{"formula": "TaB2 (C32 (AlB2 type), P6/mmm, Z = 1)", "source": "measured", "unit cell volume [Å³]": 27}
{"formula": "Ba2HoSbO6 (Fm-3m, Z = 4, neutron powder diffraction)", "source": "measured", "unit cell volume [Å³]": 595}
{"formula": "Pr3Tl (Pm-3m, Z = 1, diffraction)", "source": "measured", "unit cell volume [Å³]": 126}
{"formula": "Mg2SiO4 (Pnma, Z = 4, 298 K, diffraction)", "source": "measured", "unit cell volume [Å³]": 290}
{"formula": "ZrRh3 (Pm-3m, 4 atoms per cell, diffraction)", "source": "measured", "unit cell volume [Å³]": 60}
{"formula": "Mn3P (Fe3P type, I-4, Z = 8)", "source": "measured", "unit cell volume [Å³]": 385}
{"formula": "Os (P63/mmc, 2 atoms per cell, diffraction)", "source": "measured", "unit cell volume [Å³]": 28}
{"formula": "CeSbRh (Pnma, Z = 4, 293 K, diffraction)", "source": "measured", "unit cell volume [Å³]": 270}